Calculated properties

According to r2SCAN, CsAg5S3 (Pmma, No. 51) has a formation energy of -0.4 eV atom⁻¹.
According to r2SCAN, Sc8Ni2Zn (C2/m, No. 12) has a bulk modulus of 66 GPa.
According to HSE06, Fe2SiO4 (R-3, No. 148) has a largest absolute integrated magnetization in any Fe atomic sphere of 3.50 μB. In the lab, Fe2SiO4 (Pnma) shows an ordered moment of 4.4 μB (single crystal, for Fe, single-crystal neutron diffraction).
According to r²SCAN+rVV10 and r²SCAN, MoSeS (P-6m2, No. 187) has a frequency of the most intense Raman mode of 247 cm^-1, a percentage share of the strongest Raman line in the spectrum's area of 43, a scattering efficiency of the strongest Raman line of 2600 ×10⁻⁹ per cm per sr, a total Raman scattering efficiency of 6100 ×10⁻⁹ per cm per sr and an average high-frequency dielectric constant ε_∞ of 12.48.
At the r²SCAN+rVV10 level, the Cu2BeSiTe4 (102) surface (I-42m, No. 121) (outermost layer Cu2BeSiTe4, subsurface Cu2BeSiTe4) shows a workfunction of 5.0 eV.
According to SevenNet-l3i5 (machine-learned potential), C substituting for B in LaCoBN (P4/nmm) (1 in 8) has a substitution energy E_sub of 1.4 eV.
At the r²SCAN+rVV10 level, K4Na2BiP (P-6m2, No. 187) shows a calculated smallest direct gap of 0.40 eV and a calculated E_g (with SOC) of 0.00 eV.
At the MACE-MPA-0 (machine-learned potential) level, MnAu6Cd (C2/m, No. 12) (remark: without LO-TO splitting) shows a top zone-centre optical mode of 142 cm^-1.
According to r²SCAN with spin–orbit coupling, CB electrons in TlC4O2F2 (P-1, No. 2) has a maximum PF/τ at room temperature of 5.0 ×10¹⁰ W/(m K² s), a maximum PF/τ at 600 K of 11 ×10¹⁰ W/(m K² s) and a maximum PF/τ at 900 K of 13 ×10¹⁰ W/(m K² s).
At the r²SCAN shifted to the HSE06 gap level, K3LiZn2H8 (P-3m1) shows a static refractive index n(0) of 1.74, an electronic contribution to the dielectric constant of 3.02, an index of refraction at 589 nm of 1.78, a long-wavelength Δn of 0.009, a 589 nm birefringence of 0.012 and an Abbe number (ν_d) of 25.
At the r2SCAN level, CaLaPd4 (F-43m, No. 216) shows a formation energy of -0.8 eV atom⁻¹.
At the r²SCAN+rVV10 with HSE06 band edges level, a NbO2(100)/RbSmO2(0001) stack (remark: 4f levels left out) shows a band offset VBM(NbO2) − VBM(RbSmO2) of -0.38 eV and a band offset CBM(NbO2) − CBM(RbSmO2) of -3.75 eV.
According to r²SCAN with spin–orbit coupling, electrons in wurtzite InSb (P63mc) (remark: The undoped crystal's own electrons and holes change the coefficient by 10 μV/K or more up to 10¹⁸ per cm³ at 600 K and up to 10¹⁹ at 900 K, and the second set's often at heavier doping and lower temperature too. Those values hang on the gap, and on giving electrons and holes the same relaxation time. r2SCAN can close a real gap. HSE06 gives these bands a gap of 0.12 eV) has a maximum PF/τ at room temperature of 2.3 ×10¹⁰ W/(m K² s), a maximum PF/τ at 600 K of 7.9 ×10¹⁰ W/(m K² s) and a maximum PF/τ at 900 K of 18 ×10¹⁰ W/(m K² s).
According to r²SCAN with spin–orbit coupling, positive charge carriers (holes) in half-Heusler ThRhSb (remark: The undoped crystal's own electrons and holes change the coefficient by 10 μV/K or more up to 10¹⁹ per cm³ at 900 K, and the second set's often at heavier doping and lower temperature too. Those values hang on the gap, and on giving electrons and holes the same relaxation time. HSE06 gives these bands a gap of 1.15 eV) has a Seebeck coefficient S at T = 900 K and doping concentration 1e+18 cm⁻³ of 169 uV/K, a Seebeck coefficient S at T = 900 K and doping concentration 1e+19 cm⁻³ of 555 uV/K, a Seebeck coefficient S at T = 900 K and doping concentration 1e+20 cm⁻³ of 391 uV/K and a Seebeck coefficient S at T = 900 K and doping concentration 1e+21 cm⁻³ of 212 uV/K.
At the r²SCAN+rVV10 level, InAlS3 (Cmc2_1, No. 36) (600 K) shows a κ_L,a of 3.9 W/(m·K), a LTC along the b-axis of 0.74 W/(m·K) and a κ_lat (c axis) of 3.4 W/(m·K).
At the PBEsol level, InGa6P7 (R3m, No. 160) (ε_biax = +2% in the (0001) plane) shows a frequency of the lowest Γ-point optical mode (negative values denote imaginary frequencies) of 40.29 cm^-1.
At the r²SCAN+D3(BJ) level, CuC2N3 (Cmcm, No. 63) (ε_biax = -2% in the (001) plane) shows a frequency of the lowest Γ-point optical mode (negative values denote imaginary frequencies) of 13.96 cm^-1.
At the PBEsol level, Cu2ZnSnS2Se2 (Fmm2) shows a formation energy of -0.4 eV atom⁻¹.
According to r²SCAN+rVV10, Sn2S2SeTe (P3m1, No. 156) (constrained to the Ti2S2SeTe lattice) has a frequency of the lowest Γ-point optical mode (negative values denote imaginary frequencies) of 36.42 cm^-1.
At the r2SCAN level, LuPd2Ge (Pnma, No. 62) shows a CIELAB lightness of 78, a CIE a* of -1, a CIELAB b* (+ yellow, − blue) of 4 and a C* (CIELAB color) of 4.
At the r²SCAN with spin–orbit coupling level, MoTe2 (P-6m2, No. 187) (remark: The undoped crystal's own electrons and holes change the coefficient by 10 μV/K or more up to 10¹⁹ per cm³ at 900 K, and the second set's often at heavier doping and lower temperature too. Those values hang on the gap, and on giving electrons and holes the same relaxation time. r2SCAN usually makes a gap too narrow. HSE06 gives these bands a gap of 1.17 eV) shows an undoped electrical conductivity over relaxation time at 600 K of 0.0018 ×10¹⁸ per Ω m s and an undoped electrical conductivity over relaxation time at 900 K of 0.062 ×10¹⁸ per Ω m s.
At the r2SCAN level, the (100) surface of MnCoP (Pnma) shows a workfunction of 3.6 eV.
According to r2SCAN, LiSr2Be(B2O5)(BO3) (P21/c) has a formation energy of -2.9 eV atom⁻¹.
According to r2SCAN, the CsCl-type ScPd (111) surface (outermost layer half a plane of Pd, subsurface Sc) has a workfunction of 3.4 eV.
According to r²SCAN with spin–orbit coupling, Hf5Fe3 (P4/mmm) has a magnetocrystalline anisotropy coefficient of 7.27 MJ/m³, a κ (magnetic hardness) of 9.38, a BH_max limit of 21 kJ/m³ and a spin-only magnetisation of 0.32 T.
At the r2SCAN level, northupite (Na3Mg(CO3)2Cl) shows an abs(C_Q) for Mg of 0.613 MHz, a Mg NQR frequency ν_NQR (highest line) of 0.184 MHz, a main component V_zz of the EFG tensor at C of 3.22 ×10²¹ V/m², an EFG asymmetry parameter η at the C site of 0.00, a main component V_zz of the EFG tensor at O of -12.7 ×10²¹ V/m² and an EFG asymmetry parameter η at the O site of 0.98.
At the r2SCAN level, BiCu2O4 (I4_1/a, No. 88) shows an abs(C_Q) for Cu of 48.6 MHz, a Cu NQR frequency ν_NQR (highest line) of 24.3 MHz, a main component V_zz of the EFG tensor at O of 7.98 ×10²¹ V/m², an EFG asymmetry parameter η at the O site of 0.78, an abs(C_Q) for O of 4.94 MHz and an O NQR frequency ν_NQR (highest line) of 1.35 MHz.
According to r²SCAN+U+rVV10, WSe6ICl6 (P-1, No. 2) has a centroid of the occupied Cl 3p PDOS (E_VBM = 0) of -2.79 eV.
According to r²SCAN+rVV10, CsTaCl6 (C2/c, No. 15) has a V/N of 28 Å³ per atom.
According to LDA, CaCdOS (P6_3mc, No. 186) ([0001] axis strained uniaxially by +1%) has an electron band mass of 0.25 m_0.
According to r2SCAN, LaTeO (I4/mmm, No. 139) has a calculated E_g^dir of 0.649 eV.
According to r²SCAN+rVV10, Cs2PuBr4 (I4/mmm) has a J_s of 0.23 T and a Fermi-level spin polarization of 100 %.